Simulation summary

According to DFT-r2SCAN, the 99Ru Mössbauer spectrum of ScNb3Ru4 (Pmmm) has a mean isomer shift against Ru metal of 0.00 mm/s.
According to DFT-r2SCAN, CuSbS (#62) has a mean Bader basin volume (Cu) of 14.9 Å³, a mean Bader basin volume (Sb) of 28.4 Å³ and a mean Bader basin volume (S) of 24.1 Å³.
According to DFT-PBEsol, Gd2Pd6In (#164) (-0.75% [0001] uniaxial strain) has a net magnetic moment of 1.57 μB/atom.
In the lab, C28H18N4O2 (P-1) shows a volume of 11.07 Å³/atom (diffraction). According to r2SCAN+rVV10, C28H18N4O2 (#2) has a volume of 10.2 Å³/atom.
According to DFT-PBEsol, MgY3Ga2 (#123) has an elastic constant C33 of 76.16 GPa, an elastic constant C44 of 55.57 GPa, a Poisson's ratio (Hill average) of 0.266, a longitudinal speed of sound in a polycrystal of 4.540 km/s, a transverse speed of sound in a polycrystal of 2.564 km/s and an elastic Debye temperature of 297.2 K.
At the Boltzmann equation in the hybrid HSE06 level, Gd3ScO6 (Cmc21) shows a share of the lattice thermal conductivity that is tunnelling between modes at 300 K by the Boltzmann equation in HSE06 of 12.74 % and a mean width of the phonons, as a share of their frequency, in HSE06 at 300 K of 2.8 %.
At the r2SCAN+rVV10 and r2SCAN level, Ge4Se9 (#29) shows a largest shear thickness coupling k2 of 0.5 %, a largest clamped film e31f of 0.04 C/m² and a largest harvesting figure of 0.02 GPa.
According to DFT-r2SCAN, Hf2RhZn (#123) has a nearest neighbours (Hf–Rh) of 2.83 Å and a nearest neighbours (Hf–Zn) of 2.83 Å.
According to r2SCAN+U, Rb2LiNpCl6 (#12) has a quadrupole coupling size (Li) of 0.013 MHz and a highest NQR line (Li) of 0.007 MHz.
According to DFT-HSE06, lithium at the calcium position (Li_Ca) in walstromite (BaCa2Si3O9) (lattice site 2i, frac. coords [0.27, 0.22, 0.49]) (remark: further charges may be stable) has a transition level above valence band (0/-1) of 1.00 eV and a transition level below conduction band (0/-1) of 5.51 eV.
In the lab, RbAuI3 (C2/m) shows a band gap of 1.11 eV (distorted double perovskite, monoclinic, powder absorption spectroscopy). At the DFT-HSE06 level, RbAuI3 (#12) shows a calculated least direct gap of 0.94 eV, a calculated band gap with spin-orbit coupling of 0.78 eV and a calculated least direct gap with spin-orbit coupling of 0.91 eV.
According to r2SCAN+rVV10 with HSE06 band edges, the Pt2B(0001)/Li3Sb(111) interface (remark: this method failed a lab check: a barrier's change between two metals on one substrate) has an electron barrier of 0.589 eV and a hole barrier of 0.440 eV.
At the DFT-r2SCAN level, SrPdZn4 (#51) shows a field gradient Vzz (Sr) of 2.25 ×10²¹ V/m², a field gradient's asymmetry (Sr) of 0.96, a quadrupole coupling size (Sr) of 16.6 MHz, a highest NQR line (Sr) of 2.55 MHz, a field gradient Vzz (Pd) of 6.36 ×10²¹ V/m² and a field gradient's asymmetry (Pd) of 0.79.
At the DFT-r2SCAN level, RbCd(CO3)F (#188) shows a strongest Raman line of 281 cm-1, a strongest Raman line percent of area of 44, a strongest Raman line efficiency of 65 ×10⁻⁹ per cm per sr, a total Raman efficiency of 150 ×10⁻⁹ per cm per sr and a mean electronic permittivity of 2.56.
According to DFT-r2SCAN, VTeI (#119) has a formation energy of -0.62 eV/atom.
At the r2SCAN+rVV10 level, KPbSb (P63mc) shows a formation energy of -0.41 eV/atom.
At the DFT-r2SCAN level, Rb3GaO3 (#12) (at T = 300 K) shows a lattice thermal conductivity within one 100 nm grain (a) of 1.1 W/(m K), a lattice thermal conductivity within one 100 nm grain (b) of 0.69 W/(m K) and a lattice thermal conductivity within one 100 nm grain (c) of 0.88 W/(m K).
At the DFT-r2SCAN level, Ti7Al3B20 (P6/mmm) shows a calculated band gap of 0.00 eV.
According to DFT-r2SCAN, amorphous HfO2 with a Pd3Ir metal gate (remark: a learned potential made the glass; this method failed a lab check: effective work function on HfO₂) has an effective work function of 4.809 eV.
According to DFT-r2SCAN, MgZr12Al3 (#123) has a mean Bader charge (Mg) of 1.42 e, a mean Bader charge (Zr) of 0.20 e and a mean Bader charge (Al) of -1.27 e.
At the PBEsol, with HSE06's band energies level, sulvanite Cu3NbS4 (P-43m) shows an acoustic phonons' share of the holes' resistance, to the nearest 5% of 20 %, a momentum relaxation time of holes of 85 fs, a hole mobility from full matrix elements, along the best axis of 150 cm²/(V s), a size of the Seebeck coefficient with 10¹⁸ holes per cm³, by that model of 510 μV/K, a holes' density-of-states mass on HSE06's bands of 1.26 mₑ and a weighted hole mobility, the mobility times the density-of-states mass to the power 3/2 of 220 cm²/(V s).
At the DFT-HSE06 level, a film of AlInP2(112) [zincblende (110)] on AgInS2(110), lattice match 2 (remark: not checked against measurements) shows a valence offset (film less substrate) of 0.28 eV and a conduction offset (film less substrate) of 1.01 eV.
At the DFT-r2SCAN level, TiTaC2 (#166) shows a phonon-limited resistivity at 300 K of 15.0 μΩ cm.
At the DFT-r2SCAN level, TiW2Re (Immm) shows a calculated band gap of 0.00 eV.
At the DFT-r2SCAN level, TaW2Fe9 (#166) shows a calculated band gap with spin-orbit coupling of 0.00 eV.
At the HLE16 level, Sr4B2O6BrCl (P3m1) shows a mean electron effective mass of 0.58 m_e.
At the r2SCAN shifted to the HSE06 gap + spin-orbit coupling level, NaInPo2 (#140) shows a refractive index at long wavelengths of 3.52, an electronic permittivity of 12.4, a refractive index at 589 nm of 3.28, a birefringence at long wavelengths of 0.636, a birefringence at 589 nm of 0.671 and an onset of direct absorption at 1 per μm of 0.88 eV.
According to DFT-r2SCAN, ThSi2-type BaGe2 has a nearest neighbours (Ge–Ge) of 2.44 Å and a nearest neighbours (Ba–Ge) of 3.43 Å.
According to DFT-r2SCAN, RbK2LiPb4 (Cmcm) has a hole mass (along a) of 0.071 m_e, a hole mass (along c) of 0.50 m_e and a hole mass (along b) of 32 m_e.
According to DFT-r2SCAN, La3AlVS7 (P63) has a largest spin moment within a sphere of 2.22 μB, a mean spin splitting in the top 1 eV of filled states of 0.004 eV, a mean spin splitting in the bottom 1 eV of empty states of 0.005 eV and a best other order less best altermagnet of 0.0 meV per magnetic atom.
According to DFT-HSE06, CaCu3Mn2Ru2O12 (#12) has a calculated least direct gap of 0.39 eV.
According to DFT-r2SCAN, Y3Ga8 (#12) has an interband ε2 (3 eV) of 23 and an interband ε2 (5 eV) of 9.2.